wolframite-type indium orthotantalate (biaxial ε∥ = -0.5%, (001) plane) was studied in HSE06, where its calculated min. direct gap equals 5.547 eV, its strain energy per atom equals 0.585 meV atom⁻¹ and its mean in-plane stress σ∥ (positive = tensile) equals -1.566 GPa. Within HSE06, trigonal lead borophosphate (P3121, trigonal) (ε_biax = +2.4% in the (10-10) plane, all other strains zero) is found to have a calculated min. direct gap of 5.875 eV and a median optical transition energy of 11.59 eV. trigonal lead cadmium chloride Pb2CdCl6 (P-31m, trigonal) was studied in TASK, where its calculated min. direct gap equals 4.894 eV. trigonal gallium aluminum nitride Ga2AlN3 (P3m1, trigonal) was studied in DD-r²SCANH, where its calculated min. direct gap equals 4.154 eV. In the lab, Ga2AlN3 (alloy, P63mc) shows a band gap of 4.09 eV (film, photoluminescence peak). Within r²SCAN, monoclinic copper tin oxide Cu2SnO2 (C2/c, monoclinic) is found to have a calculated min. direct gap of 1.154 eV. MgCdSi2Sb4 (I-4) was studied in HSE12s, where its calculated min. direct gap equals 1.361 eV. BeCdSe2 (P-4m2) (-0.5% biaxial strain in the (001) plane) was studied in HSE06, where its calculated min. direct gap equals 2.494 eV. K5AuO2Se (P4/mmm) (on the lattice of K5AuO2Te) was studied in r²SCAN, where its calculated min. direct gap equals 1.789 eV. tetragonal calcium iridium hydride Ca2IrH5 (I4mm, tetragonal) was studied in PBEsol, where its calculated min. direct gap equals 0.764 eV. triclinic C12H10Cl2HgN2O4 (P-1, triclinic) (pressurized to 0.5 GPa) was studied in HSE12, where its calculated min. direct gap equals 3.767 eV. Within revTPSS, trigonal SnPtS2Se2 (P3m1, trigonal) is found to have a calculated min. direct gap of 1.162 eV. Within M06-SX, orthorhombic Al2PAsO8 (Cmmm, orthorhombic) is found to have a calculated min. direct gap of 4.715 eV.